Calculated properties

At the DFT-r2SCAN level, AlBe2CuSe4 (No. 82) shows a signed distance to the hull of all other phases (positive above) of 16 meV atom⁻¹.

According to Stillinger-Weber (force field), zinc-blende CdTe (+1% uniaxial deformation along [001], cell otherwise fixed) has an energy relative to the unstrained structure of 0.474 meV atom⁻¹ and a stress along the uniaxial loading direction (positive for tension) of 0.439 GPa.

According to DFT-r2SCAN, CaCd2P2 (No. 164) has an average volume per atom of 22.4 Å³/atom. When CaCd2P2 (P-3m1) is measured, the volume is 22.28 Å³/atom (diffraction).

According to r2SCAN+rVV10, Ag3AsBiCs3 (No. 160) has a ρ of 5.97 g/cm^3 and an E_coh of 2.56 eV per atom.

At the r2SCAN+rVV10 level, Br4Cs2KLi (No. 121) shows a calculated minimum direct band gap of 5.00 eV.

According to r2SCAN+rVV10, CsSbTe3Zn (No. 63) has a net magnetization of 0.00 μ_B/atom.

According to PET-OMAD-S (machine-learned potential), LaSn2Pb (P4/mmm) has a speed of sound (shear waves, polycrystal) of 1.309 km/s and a Debye temperature from elastic constants of 145.4 K.

At the DFT-r2SCAN level, Co2Pt (Immm) shows a net magnetization of 1.45 μ_B/atom.